formula, space group, system, measured, functional, result
monoclinic K3CsFr2Br6, C2/m, -, -, PET-MAD-S 1.6 (machine-learned potential), shear modulus (Hill average) 6.37 GPa; Young's modulus (Hill average) 16.17 GPa; highest zone-centre vibration of the computed cell 113.2 cm⁻¹; energy of mixing from FrKBr2 and CsKBr2 in the R-3m structure -3.763 meV/atom; Poisson's ratio (Hill average) 0.269; longitudinal speed of sound in a polycrystal 2.319 km/s
hexagonal AuNiO2, P6_3/mmc, -, -, r2SCAN+U, magnetisation 0.28 T; spin polarisation at Fermi level 32 %
hexagonal AgCe3SiS7, P6_3, evaluated at temperature T = 600 K, -, r²SCAN, median free path (heat carriers) 13 nm; median speed (heat carriers) 2.3 km/s; median lifetime (heat carriers) 6.2 ps
trigonal CdAgNaS2, P3m1, -, -, r²SCAN, r2SCAN gap without the coupling 0.35 eV
monoclinic La4GeTe2Se, P2/m, -, -, r2SCAN+rVV10, unscreened plasma energy of free electrons 3.24 eV; least unscreened plasma energy over polarisations 2.91 eV; lowest plasmon 1.22 eV; width of clear window above plasmon 0.00 eV; sunlight absorbed by an opaque piece 64 %; daylight through a 10 nm film 55 %
orthorhombic SrSbO2Cl, Cmcm, -, -, r²SCAN, mean Bader charge (Sr) 1.65 e; mean Bader charge (Sb) 1.88 e; mean Bader charge (O) -1.35 e; mean Bader charge (Cl) -0.84 e
tetragonal GaFe7, I4/mmm, -, -, PBEsol, density of states within about 0.2 eV of the Fermi level 1.028 states/eV per atom; spin polarisation near the Fermi level 0.60 %; shear modulus (Hill average) 83.44 GPa; Young's modulus (Hill average) 211.8 GPa; elastic constant C11 297.0 GPa; elastic constant C13 138.9 GPa
Cu2InAlS4, I-4, -, -, "AMSET without the carriers' screening of phonons (r2SCAN's bands fitted to HSE06's, with spin-orbit coupling)", share of polar phonons in the pure crystal's scattering of holes at 600 K 95 %; ratio of the best axis's peak power factor with holes at 600 K by AMSET to the worst axis's at that doping 1.2; peak power factor with holes at 600 K by AMSET along the best axis 22.8 μW/(cm K²); conductivity with 10¹⁹ holes per cm³ at 600 K by AMSET 11 S/cm; mobility with 10¹⁹ holes per cm³ at 600 K by AMSET 7 cm²/(V s)
rhombohedral B7P3As2Sb2, R3m, -, -, PET-OMat-S (machine-learned potential), lowest optical phonon at the zone centre (negative if imaginary) 66.24 cm⁻¹; mean lattice thermal conductivity at 300 K 128.2 W/(m K); lattice thermal conductivity across the c axis at 300 K 168.2 W/(m K); lattice thermal conductivity along the c axis at 300 K 48.11 W/(m K); mean lattice thermal conductivity at 300 K with a single isotope of each element 143.2 W/(m K)
orthorhombic IrZrHf, Pnma, -, -, r²SCAN, mean Bader basin volume (Hf) 14.8 Å³; mean Bader basin volume (Zr) 15.3 Å³; mean Bader basin volume (Ir) 30.5 Å³
monoclinic Mg2Fr2Po3, C2/m, -, -, r2SCAN+rVV10, theoretical least direct gap 1.18 eV; theoretical band gap with spin-orbit coupling 0.75 eV; theoretical least direct gap with spin-orbit coupling 0.78 eV
CsRbHgF6, P3m1, "neutral O interstitial, 27-atom cell", -, HSE06, density of states within about 0.4 eV of the Fermi level 0.234 states/eV per atom
trigonal Ga2Ca2O2Se3, P-3m1, -, -, r2SCAN+rVV10, electron mass (in the ab plane) 0.15 m_e; electron mass (along c) 0.94 m_e
rhombohedral In7As2Sb5, R3m, -, -, MACE-MPA-0+D3(BJ) (machine-learned potential), bulk modulus 47 GPa
monoclinic Cr3MoNbC2, Cm, +2% uniaxial strain parallel to [001], -, vdW-DF-cx, theoretical band gap 0.00 eV
triclinic Cs2Mg(H2P2O7)2·2H2O, P-1, -, -, r²SCAN, elastic constant (C11) 72.0 GPa; elastic constant (C12) 11.2 GPa; elastic constant (C13) 7.7 GPa; elastic constant (C22) 50.2 GPa; elastic constant (C23) 11.1 GPa; elastic constant (C33) 52.9 GPa
hexagonal AgCu2Mg3Y3, P-62m, -, -, r²SCAN, width of hyperbolic range 0.00 eV; mean interband ε2 from 800 to 2500 nm 36
trigonal As2Po, P-3m1, -, -, HSE06, theoretical band gap with spin-orbit coupling 0.00 eV
CsYSe4, P4/nbm, at 300 K, -, r2SCAN+rVV10, lattice thermal conductivity (a) 2.0 W/(m K); lattice thermal conductivity (b) 2.0 W/(m K); lattice thermal conductivity (c) 0.97 W/(m K)
monoclinic CdCs4Sb4As10, C2, -, -, r2SCAN+rVV10, formation energy -0.28 eV per atom
orthorhombic InAg3Ba4, Pmm2, -, -, r²SCAN, bulk modulus 23 GPa
rhombohedral Al5Mo, R-3c, -, -, r²SCAN, reflectance (450 nm) 52 %; reflectance (550 nm) 53 %; reflectance (633 nm) 54 %; reflectance (650 nm) 55 %
orthorhombic antimony trifluoride, Cmcm, -, SbF3 (Ama2): volume 16.76 Å³/atom (diffraction), r2SCAN+D3(BJ), volume 14.3 Å³ per atom
cubic calcium indate, Fd-3m, -, -, r²SCAN, density 5.547 g/cm³; mean distance to the nearest neighbour 2.203 Å; lattice constant a 9.280 Å; mean distance from the Ca site to its 4 nearest neighbours 2.234 Å